First-principles data

CdZn3S4 (Amm2), +1.6% biaxial strain in the (001) plane, other dimensions held; B3LYP; calculated band gap 3.0 eV; vs measured: Cd0.25Zn0.75S (alloy, P63mc): band gap 3.2 eV (film, optical absorption)
CoGe2 (cobalt digermanide) (Cmce); r2SCAN; work of adhesion at the interface with Zn(0001) calculated with the r2SCAN functional 1.05 J/m2; adhesion-to-cohesion ratio for contact with zinc (0001) at the r²SCAN level 1.347
BaPuO2(TeO3)2 (C2/m); r2SCAN+rVV10; E_above_hull 109 meV/atom; cohesive energy 4.92 eV atom⁻¹; mass per unit volume 6.34 g/cm3; ΔE_f with SOC -2.136 eV atom⁻¹
Li2VI3F (Immm); PBEsol; lowest zone-center optical phonon frequency (negative if imaginary) -168.6 cm^-1
B2Mo2Rh (Immm); r2SCAN; Mo 4d partial density of states at the Fermi level per eV per Mo atom 0.61; Rh 4d partial density of states at the Fermi level per eV per Rh atom 0.52; B 2p partial density of states at the Fermi level per eV per B atom 0.077
C12H12N2Se2 (P-1); HSE06+BSE; E_b (lowest direct exciton) 1.690 eV
CuSbO3F (P-1); r2SCAN+U; principal EFG component V_zz at the Cu site -12.4 ×10²¹ V/m²; EFG asymmetry parameter η at the Cu site 0.19; absolute value of the nuclear quadrupole coupling constant of copper 65.9 MHz; Cu NQR frequency ν_NQR (highest line) 33.2 MHz; principal EFG component V_zz at the Sb site -19.1 ×10²¹ V/m²; EFG asymmetry parameter η at the Sb site 0.25
Ga32O47Se (C2); B3LYP; net spin moment 0.0 Bohr magnetons per atom
AuGa2Ir2MnTi2 (Pmm2); r2SCAN; mean net atomic charge of Ti from Bader analysis 1.45 e; mean net atomic charge of Mn from Bader analysis 0.29 e; mean net atomic charge of Ir from Bader analysis -1.39 e; mean net atomic charge of Au from Bader analysis -0.81 e; mean net atomic charge of Ga from Bader analysis 0.21 e
Ga2PbSiV8 (I4/mmm); PBEsol; average DOS within approximately ±0.4 eV of the Fermi level 0.766 states/eV per atom; excess enthalpy over a mechanical mixture of P4/mmm V4GaPb and P4/mmm V4GaSi 45.27 meV/atom
InY2Zn16 (R3m); r2SCAN; E_f -0.3 eV atom⁻¹
SeV3 (I-42m), under uniaxial strain of +3% in the [001] direction; PET-MAD-S 1.6 (machine-learned potential); energy relative to the unstrained structure 7.439 meV/atom; uniaxial stress (tension positive) 5.721 GPa